Calculated properties

## ScP (Fm-3m), on the lattice of ScAs
DFT (r2SCAN) results
remark: doubtful
dimensionless electron–phonon coupling λel-ph: 0.112
electronic MFP λe (T = 300 K): 25.88 nm

## monoclinic LiMnO6Sn2 (C2/m)
r2SCAN+U results
atomic volume: 12.6 Å³ per atom

## M-DyO4Ta
hybrid DFT (HSE06) results
remark: 4f moments left out
net spin moment: 0.00 Bohr magnetons per atom

## cubic Laves phase Rh2Sr
DFT (r2SCAN) results
atomic volume: 19.0 Å³ per atom

## TaVC2 (P-6m2)
DFT (PBE) results
ΔEf: -0.38 eV atom⁻¹

## tetragonal C2MoSi (P-4m2)
PET-OMAD-S (machine-learned potential) results
softest optical mode frequency at q = 0 (negative if unstable): 79.59 cm⁻¹

## Zr5MnPb3 (P63/mcm)
DFT (r2SCAN) results
ΔEf: -0.29 eV atom⁻¹

## NaO3Br (R3m)
DFT (r2SCAN) results
calculated Eg (direct): 3.877 eV

## hexagonal N4Nb3Zr (P-6m2)
DFT (LDA) results
density of states within about 0.2 eV of the Fermi energy: 0.214 states/eV per atom

## rhombohedral KLaO2 (R-3m)
DFT (LDA) results
atomic volume: 17.5 Å³ per atom
experiment: volume 18.49 Å³/atom (diffraction)

## BaIn2PbBi (I-4m2)
DFT (r2SCAN) results
ΔEf: -0.45 eV atom⁻¹

## cubic MoW3 (Pm-3m)
DFT (PBE) results
density of states within about 0.2 eV of the Fermi energy: 1.309 states/eV per atom
mean Fermi speed: 4.132 10⁵ m/s